Calculated properties

trigonal AlYP$_2$ (space group #156) by DFT-PBEsol → calculated electronic band gap 1.25 eV
monoclinic Ba$_2$V$_3$O$_9$H (space group #11) by DFT-HSE06 → calculated electronic band gap 3.14 eV
orthorhombic PdK$_2$As$_2$ (space group #63) by DFT-HSE06 → calculated electronic band gap 1.53 eV
stannite-type ZnCu$_2$SiTe$_4$, under biaxial strain of -3% in the (110) plane by evGW0@r2SCAN → calculated electronic band gap 0.48 eV; vs experimental value: unstrained ZnCu2SiTe4 (stannite, I-42m): band gap = 1.47 eV (300 K, direct)
Zn2CoWO6 (space group R3) by DFT-HSE06 → calculated electronic band gap 3.33 eV
monoclinic Be$_2$Ge$_2$As$_3$P (space group #5) by GW (G0W0 from r2SCAN) → calculated electronic band gap 1.53 eV
Mo2Ge3 (space group C2/m), (100) surface, 11.1 Å film by DFT-r2SCAN → calculated electronic band gap 0.00 eV
trigonal CsTl$_3$Se$_2$O$_6$ (space group #147) by DFT-HSE06 → calculated electronic band gap 3.85 eV
triclinic C$_{11}$H$_{24}$Cl$_6$Al$_2$Te$_2$ (space group #2) by DD-RSH-CAM → calculated electronic band gap 7.06 eV
BaTiO3 (space group Amm2) by RS-DDH → calculated electronic band gap 4.01 eV; vs experimental value: BaTiO3 (P4mm): band gap = 3.55 eV (polycrystal, optical band gap)
tetragonal IrZr$_3$ (space group #121) by DFT-r2SCAN → calculated electronic band gap 0.00 eV; vs experimental value: band gap = 0 eV (a metal, no gap)
trigonal ordered ZrS$_{1.5}$Se$_{0.5}$ (space group #156) by DFT (LDA) → calculated electronic band gap 0.00 eV
triclinic C$_{14}$H$_8$N$_2$O$_8$ (space group #2) by DFT-HSE06 → calculated electronic band gap 3.53 eV
double perovskite Ti$_2$FeCaO$_6$ by r2SCAN+U → calculated electronic band gap 1.23 eV
orthorhombic InRh$_2$Mg$_3$ (space group #65) by DFT-r2SCAN → calculated electronic band gap 0.00 eV
SnSi7 (space group Cm), -1.6% biaxial strain in the (001) plane by DFT-HSE06 → calculated electronic band gap 0.58 eV
trigonal Ag$_2$SrSe$_2$ (space group #164) by DFT-HSE06 → calculated electronic band gap 1.47 eV
K3RbF4 (space group Cmmm) by DFT-HSE06 → calculated electronic band gap 7.99 eV
Sr$_{2}$YHfO$_{6}$ (strontium yttrium hafnium oxide) (space group P2$_{1}$/c, No. 14) by DFT-HSE06 → calculated electronic band gap 0.00 eV
trigonal OsPtSrO$_6$ (space group #149) by DFT-HSE06 → calculated electronic band gap 1.18 eV
tetragonal SrTe$_3$ (space group #113), at a pressure of 1 GPa by r2SCANh → calculated electronic band gap 1.25 eV
tetragonal Zn$_5$Ni$_2$ (space group #127) by DFT-r2SCAN → calculated electronic band gap 0.00 eV
triclinic Pd$_2$ZnKF$_8$ (space group #2) by DFT-r2SCAN → calculated electronic band gap 0.14 eV
triclinic HfCa$_4$N$_4$ (space group #2) by G0W0 with spin-orbit coupling → calculated electronic band gap 2.31 eV